DFT-r2SCAN predicts that Cd4SiGeO8 in F-43m has a minimum optical phonon frequency ω_min at the Γ point (imaginary modes negative) of 59.94 cm-1, an ε∞ (isotropic average) of 4.182, a long-wavelength index of refraction (isotropic average) of 2.045 and an extraordinary minus ordinary refractive index of 0.000. DFT-HSE06 predicts that Mg2NiAu in Fm-3m has a minimum optical phonon frequency ω_min at the Γ point (imaginary modes negative) of 90.10 cm-1. optPBE-vdW gives ordered Ga0.5Al0.5BSb2 in Pmm2 ((001) plane strained biaxially by +1%) a minimum optical phonon frequency ω_min at the Γ point (imaginary modes negative) of 63.72 cm-1. PET-OMat-S (machine-learned potential) gives Ga2AlAsSb2 in Imm2 (on the lattice of Ga2AlPSb2) a minimum optical phonon frequency ω_min at the Γ point (imaginary modes negative) of 52.50 cm-1. DFT-PBEsol gives Mo2Si in I4/mcm (on the lattice of Ta2Si) a minimum optical phonon frequency ω_min at the Γ point (imaginary modes negative) of 100.9 cm-1. DFT-r2SCAN gives SrCoS2O8 in C2/m (on the lattice of BaCoS2O8) a minimum optical phonon frequency ω_min at the Γ point (imaginary modes negative) of -40.47 cm-1. DFT-r2SCAN predicts that Mg2AgAlTe4 in I-42m has a minimum optical phonon frequency ω_min at the Γ point (imaginary modes negative) of 40.59 cm-1, an ε∞ (isotropic average) of 6.042, a long-wavelength index of refraction (isotropic average) of 2.458 and an extraordinary minus ordinary refractive index of -0.048. BEEF-vdW gives NaAuS2 in P4/mbm a minimum optical phonon frequency ω_min at the Γ point (imaginary modes negative) of -32.19 cm-1. DFT-PBEsol predicts that Co7Ge in Fm-3m has a minimum optical phonon frequency ω_min at the Γ point (imaginary modes negative) of 105.3 cm-1. DFT (LDA) gives SnBr2 in C2/m (under uniaxial strain of -0.75% in the [100] direction) a minimum optical phonon frequency ω_min at the Γ point (imaginary modes negative) of 30.32 cm-1. DFT-r2SCAN gives Rb2MgCl4 in I4/mmm a minimum optical phonon frequency ω_min at the Γ point (imaginary modes negative) of 55.47 cm-1, an ε∞ (isotropic average) of 2.481, a long-wavelength index of refraction (isotropic average) of 1.575 and an extraordinary minus ordinary refractive index of -0.011. DFT-r2SCAN predicts that MgP2O6 in P-31m has a minimum optical phonon frequency ω_min at the Γ point (imaginary modes negative) of 293.7 cm-1, an average κL at room temperature of 36.65 W m⁻¹ K⁻¹, a κph(300 K) perpendicular to the c axis of 47.66 W m⁻¹ K⁻¹, a phonon thermal conductivity along the c-axis at room temperature of 14.63 W m⁻¹ K⁻¹ and a Tr(κL)/3 at room temperature with zero isotopic mass variance of 37.51 W m⁻¹ K⁻¹. DFT-r2SCAN predicts that D019 MoIr3 ((11-20) plane strained biaxially by +1.2%) has a minimum optical phonon frequency ω_min at the Γ point (imaginary modes negative) of 97.41 cm-1. DFT-PBEsol gives anatase TiO2 in I41/amd ((100) plane strained biaxially by -1%) a minimum optical phonon frequency ω_min at the Γ point (imaginary modes negative) of 131.3 cm-1, an average κL at room temperature of 10.14 W m⁻¹ K⁻¹, a κph(300 K) perpendicular to the c axis of 12.29 W m⁻¹ K⁻¹, a phonon thermal conductivity along the c-axis at room temperature of 5.822 W m⁻¹ K⁻¹ and a Tr(κL)/3 at room temperature with zero isotopic mass variance of 10.17 W m⁻¹ K⁻¹. Measurements on TiO2 (I41/amd) find a thermal conductivity of 13.9 W/(m K) (film, 345 nm, in the basal plane, 295 K, beam-offset time-domain thermoreflectance) and a thermal conductivity of 4.3 W/(m K) (film, 345 nm, along c, 295 K, time-domain thermoreflectance). Measurements on TiO2 (anatase, I41/amd) find a thermal conductivity of 5.7 W/(m K) (300 nm polycrystalline sputtered film, through-thickness, electrical conductivity below 3 S/m, pulsed light heating thermoreflectance). GFN1-xTB (tight binding) predicts that Si3CGe2 in I-4m2 (under uniaxial strain of -1.2% in the [110] direction) has a minimum optical phonon frequency ω_min at the Γ point (imaginary modes negative) of 85.87 cm-1. DFT-r2SCAN predicts that Rb4GaBr5 in I4 (in the K4GaBr5 lattice) has a minimum optical phonon frequency ω_min at the Γ point (imaginary modes negative) of 32.56 cm-1.